DFT results

r²SCAN+rVV10 gives Sr2NdRuO6 (C2/m) an atomic volume of 14.3 Å3/atom.
r2SCAN gives RbNpVO6 (C2) an atomic volume of 18.8 Å3/atom.
r2SCAN gives LiRhGa5 (P4/mmm) an atomic volume of 16.1 Å3/atom.
r2SCAN gives Y4RuAl (C2/c) an atomic volume of 26.9 Å3/atom.
r²SCAN+rVV10 gives C3H4N3ORbS3 (P-1) an atomic volume of 13.9 Å3/atom. Experiment gives it a volume of 14.56 Å³/atom (299 K, diffraction).
r2SCAN gives Ba3Zn3Ga (C2/m) an atomic volume of 31.8 Å3/atom.
MACE-MPA-0 (machine-learned potential) predicts that BaSrAl4O8 (P-31m) has an atomic volume of 14.1 Å3/atom.
r²SCAN+U gives NaBi2MnO6 (R3) an atomic volume of 13.0 Å3/atom.
HSE06 predicts that La2Cu2Se5 (P42/m) has an atomic volume of 25.3 Å3/atom.
r²SCAN+U+rVV10 predicts that Sr2CuO2I2 (I4/mmm) has an atomic volume of 22.9 Å3/atom.
PBEsol gives Y2RuIn3 (P63/mmc) an atomic volume of 21.8 Å3/atom.
PBEsol predicts that Ta6PtAg (Pm-3) has an atomic volume of 17.1 Å3/atom.